Computed values

Q: What does r2SCAN with HSE06 band edges give for Sn on In's site in InAl2P3 (Cc) (in the growth that favours it most) (remark: further charges may be stable)?
A: The formation energy (EF = Eg/2) is 0.06 eV.

Q: What does r2SCAN+rVV10 give for the (21-30) surface of wurtzite cadmium sulphide (P6_3mc) (top layer CdS, then CdS, from the bulk band edges)?
A: The VBM depth below vacuum is 6.32 eV.
Experiment gives CdS (P63mc) a surface ionisation energy of 7.26 eV (photoemission).

Task: estimate the r2SCAN meta-GGA result for Tl3VO4 (thallium(I) orthovanadate) (Imm2).
Answer: wavenumber of the highest-lying longitudinal polar phonon 845 cm⁻¹

Task: estimate the r2SCAN+rVV10 and r2SCAN result for PtSe2 (Pbca).
Answer: αe 0.072, conduction-band polaron binding energy 1.5 meV, electron polaron effective mass 0.51 m₀ and average LO phonon energy 20 meV